DFT results

At the r²SCAN level, potassium tetrasilicate in P-1 shows a bulk modulus of 24 GPa.

According to r²SCAN, CaLa2Rh4As3 in P-4m2 has an elastic constant (C11) of 183 GPa, an elastic constant (C12) of 86.6 GPa, an elastic constant (C13) of 74.4 GPa, an elastic constant (C33) of 140 GPa, an elastic constant (C44) of 22.5 GPa and an elastic constant (C66) of 78.2 GPa.

At the HSE level, BaFe4Sb2O12 in I4/m shows a sizes of the largest moments within atomic spheres (Fe) of 3.99 μB.

According to r²SCAN, Sr3Zn3In in Cmcm has a colour CIELAB (L*) of 83, a colour CIELAB (a*) of 2, a colour CIELAB (b*) of 4 and a colour CIELAB (C*) of 5.

At the r2SCAN+U level, Sr2YNi2GaO7 in Ima2 shows an electron effective mass of 1.10 m_e.

According to r²SCAN, TiC30Sb3Te6 in P3 has a volume of 15.4 Å³/atom.

According to r²SCAN, GeSi3H2Cl2 in Pm has a density of 2.18 g/cm³, an energy above competing phases of 96 meV/atom and a cohesive energy of 3.50 eV/atom.

At the r²SCAN level, Fe5NiAl6 in Cmmm shows an elastic constant (C44) of 106 GPa, an elastic constant (C55) of 113 GPa and an elastic constant (C66) of 103 GPa.

As measured, BiU2N2 (I4/mmm) has a volume of 19.37 Å³/atom (diffraction). At the r²SCAN level, BiU2N2 in I4/mmm shows a volume of 19.5 Å³/atom.

At the r²SCAN level, Sc6PSe5 in C2/m shows a formation energy of -1.85 eV/atom.

At the r2SCAN+U level, K2NaNpF6 in P21/c shows a magnetisation of 0.27 T.

According to r2SCAN+U, SrFeF5 in P21/c has an elastic constant (C44) of 22.6 GPa, an elastic constant (C55) of 21.6 GPa, an elastic constant (C66) of 26.4 GPa, an elastic constant (C15) of 5.1 GPa, an elastic constant (C25) of -4.0 GPa and an elastic constant (C35) of 0.8 GPa.

According to r2SCAN + SOC, SrYb(CN2)Br2 in Cm has a valence spin splitting of 15 meV and a conduction spin splitting of 0.00 meV.

At the r²SCAN level, MnNb3S6 in P6322 shows a states at the Fermi level of 0.33 per eV per atom.

At the HSE level, a Cu2CdGeTe2Se2(11-1) slab in C2 (top layer CdTeSe, then Ge, from the bulk band edges) shows a surface electron affinity of 4.82 eV.

At the r2SCAN+rVV10 shifted to the HSE06 gap level, potassium lanthanum sulfide in R-3m shows a refractive index at 589 nm (across c) of 2.28 and a refractive index at 589 nm (along c) of 2.14.